Values from experiment

composition & method & cell volume V [Å³] \\
\hline
Nd2Sn2O7 (pyrochlore, Fd-3m, Z = 8) & experiment & 1182 \\
PbTiO3 (tetragonal perovskite, P4mm, Z = 1, 300 K) & experiment & 63.28 \\
GaSb (cubic, F-43m, Z = 4, 298 K) & experiment & 226.3 \\
Ba10(ReO5)6F2 (apatite, P63cm, 48 atoms per cell) & experiment & 797.9 \\
SrCu2GeS4 (P32, Z = 3, diffraction) & experiment & 499.4 \\
MgNi2 (P63/mmc, 24 atoms per cell, diffraction) & experiment & 318.9 \\
MnSi (B20 (FeSi type), P213, 8 atoms per cell) & experiment & 94.07 \\
Ba4Y2Fe2O11 (Pmc21, Z = 2, diffraction) & experiment & 595.2 \\
HoOCl (P4/nmm, 6 atoms per cell) & experiment & 100.1 \\
EuPtAs (I41md, 12 atoms per cell) & experiment & 266.2 \\
Ba3PbO (Imma, Z = 4, single crystal, 100 K, single-crystal XRD) & experiment & 643.9 \\
PrPd2P2 (ThCr2Si2 type, I4/mmm, Z = 2, X-ray powder diffraction) & experiment & 168.8 \\
KCrF3 (I4/mcm, Z = 4, diffraction) & experiment & 293.8 \\
FeCl2 (lawrencite, R-3m, hexagonal axes, Z = 3) & experiment & 196 \\
H6CNClO (Pbcm, Z = 4, 100 K, diffraction) & experiment & 409.7 \\
ErVO4 (ZrSiO4 type, I41/amd, Z = 4) & experiment & 311 \\
Fe2TiO4 (cubic spinel, Fd-3m, Z = 8, ceramic, as sintered, small oxygen excess, X-ray diffraction) & experiment & 622.8 \\
Cu4H6C6N9Cl3O (P63/mmc, 58 atoms per cell, 293 K, diffraction) & experiment & 697.5 \\
Ba3Si6(NO6)2 (P-3, Z = 1) & experiment & 315.6 \\
ZnTe (zincblende, F-43m, Z = 4, 298 K) & experiment & 227.1 \\
TeC4N4 (P212121, Z = 4, 173 K, diffraction) & experiment & 602 \\
Ag2C5O5N3H3 (P21/c, 72 atoms per cell, 150 K, diffraction) & experiment & 806.3 \\
Zr7Ni10 (Cmce, Z = 4, 293 K, diffraction) & experiment & 1049 \\
KBr (Fm-3m, 8 atoms per cell, diffraction) & experiment & 287.5 \\
Re (hcp, P63/mmc, 2 atoms per cell, 300 K) & experiment & 29.43 \\
CaFFeAs (ZrCuSiAs type, P4/nmm, Z = 2, single crystal, single-crystal X-ray diffraction) & experiment & 128.9 \\
Sr(RuO3)2 (P-31m, 9 atoms per cell, 295 K, X-ray powder diffraction) & experiment & 122.7 \\
YbS (Fm-3m, Z = 4) & experiment & 183.3 \\
BaAg2Sn2 (I4/mmm, 10 atoms per cell, diffraction) & experiment & 262.6 \\
Ni2In (P63/mmc, 6 atoms per cell) & experiment & 77.85 \\
Cs2NaFeF6 (elpasolite, Fm-3m, 40 atoms per cell, metastable high-pressure phase, diffraction) & experiment & 667.4 \\
LiMgBi (antifluorite type, F-43m, 12 atoms per cell) & experiment & 308.9 \\